{"formula": "orthorhombic BaCaAu10", "sg": "Pmmm", "xc": "r2SCAN meta-GGA", "bulk resistivity times mean free path along the axis where the product is largest [×10⁻¹⁶ Ω m²]": 23.5}
{"formula": "high-temperature LaBO3", "case": "Cl incorporated on the O sublattice, Wyckoff position 2e (0.83, 0.25, 0.88), at the chemical potential limit most favorable to the defect", "xc": "r²SCAN with HSE06 band edges", "formation energy E_f of the defect with charge +1 for a Fermi level at the top of the valence band [eV]": -1.12, "formation energy E_f of the defect with charge 0 for a Fermi level at the top of the valence band [eV]": 3.27, "formation energy E_f of the defect with charge -1 for a Fermi level at the top of the valence band [eV]": 7.84}
{"formula": "CsNd(SeO3)2", "sg": "C2/c", "xc": "r2SCAN meta-GGA", "O 2p orbital occupancy per atom": 4.9, "occupied O 2p band center relative to the valence band maximum [eV]": -2.35}
{"formula": "monoclinic Na3SnSi3O9F", "sg": "C2/m", "xc": "r2SCAN meta-GGA", "elastic tensor component C44 [GPa]": 6.1, "elastic tensor component C55 [GPa]": 47.1, "elastic tensor component C66 [GPa]": 30.7, "elastic tensor component C15 [GPa]": 9.7, "elastic tensor component C25 [GPa]": -4.0, "elastic tensor component C35 [GPa]": -8.4}
{"formula": "trigonal Na2PtC2", "sg": "P-3m1", "case": "conduction-band electrons", "xc": "r²SCAN with spin–orbit coupling", "remark": "The undoped crystal's own electrons and holes change the coefficient by 10 μV/K or more up to 10¹⁸ per cm³ at 300 K, up to 10¹⁹ at 600 K and up to 10²⁰ at 900 K, and the second set's often at heavier doping and lower temperature too. Those values hang on the gap, and on giving electrons and holes the same relaxation time. r2SCAN usually makes a gap too narrow. HSE06 gives these bands a gap of 0.62 eV", "peak relaxation-time-normalized power factor at 900 K with S at least 100 μV K⁻¹ in absolute value [×10¹⁰ W/(m K² s)]": 33}
{"formula": "ZrGeO4", "sg": "I41/a", "case": "Cl on O's site", "xc": "r²SCAN with HSE06 band edges", "trap level Et − Ev (1-/1+) [eV]": 4.83}
{"formula": "tetragonal SrPd9Ga2", "sg": "I41/amd", "xc": "r2SCAN meta-GGA", "colour parameter L*": 79, "a*": 0.00, "CIELAB yellow-blue coordinate b*": 3, "CIE 1976 a,b chroma": 3}
{"formula": "MnCo3", "sg": "Pm-3m", "xc": "HSE06 hybrid DFT", "near-Fermi-level density of states (DOS, window half-width ≈ 0.2 eV) [states/eV per atom]": 0.227, "spin polarization near the Fermi level [%]": -30.84, "maximum local spin moment [μ_B]": 3.883, "expt.": "Co0.75Mn0.25 (alloy, Fm-3m): ordered moment = 0.6 μB (for Co, average moment)"}
{"formula": "hexagonal La3CuSiSe7", "sg": "P63", "case": "H interstitial defect, under the most favorable growth conditions for the defect", "xc": "r²SCAN+rVV10 with HSE06 band edges", "remark": "further charges may be stable", "formation energy for EF in the middle of the band gap [eV]": 1.74}
{"formula": "wurtzite GaAs", "case": "-3% (11-20) biaxial strain", "xc": "DFT (PBEsol)", "electron band mass [m_e]": 0.14, "expt.": "unstrained GaAs (phase not stated): electron mass = 0.067 m_e (Γ minimum)"}
{"formula": "orthorhombic Ca5VN5", "sg": "Pbcm", "case": "at 600 kelvin", "xc": "r2SCAN meta-GGA", "median mean free path of heat carriers [nm]": 15, "median vg (heat carriers) [km/s]": 3.8, "median phonon lifetime (heat-carrying modes) [ps]": 3.1}
{"formula": "orthorhombic Mn2GeO4", "sg": "Pnma", "case": "at 300 kelvin", "xc": "r²SCAN+U", "lattice thermal conductivity along the a axis [W/m·K]": 2.3, "lattice thermal conductivity along the b axis [W/m·K]": 4.5, "phonon thermal conductivity parallel to c [W/m·K]": 4.7}